Calculated properties

Within HSE06 hybrid DFT, Ta5Nb3O12 [R-3] is found to have a volume of 13.6 Å³ per atom. SrZnS2 [Pnma] was studied in r2SCAN meta-GGA, where its volume equals 22.7 Å³ per atom. Within r2SCAN+rVV10, AgAuTe4 [P2/c] is found to have a volume of 28.4 Å³ per atom. When it is measured, the volume is 27.81 Å³/atom (diffraction). Within DFT-LDA, Mg3Zn2S2Te3 [Imm2] is found to have a volume of 26.4 Å³ per atom. Within DFT-LDA, ZrSiSe [P4/nmm] is found to have a volume of 17.7 Å³ per atom. Measurements on ZrSiSe (P4/nmm) find a volume of 18.30 Å³/atom (diffraction). Ge11Sn5 [P3m1] was studied in GFN1-xTB (tight binding), where its volume equals 26.8 Å³ per atom. Nb4W5 [I4/mmm] was studied in r2SCAN meta-GGA, where its volume equals 16.7 Å³ per atom. CdPb3Se3Te [R3m] was studied in HSE06 hybrid DFT, where its volume equals 32.9 Å³ per atom. Mo6AgNi [Pm-3] was studied in MACE-MPA-0 (machine-learned potential), where its volume equals 15.4 Å³ per atom. ZrNi3Ga2 [P6/mmm] was studied in r2SCAN meta-GGA, where its volume equals 13.8 Å³ per atom. Within r2SCAN+rVV10, C16H12O9 [P-1] is found to have a volume of 9.8 Å³ per atom. Within r2SCAN meta-GGA, Ba2Ag3Sn5 [P-4m2] is found to have a volume of 28.9 Å³ per atom.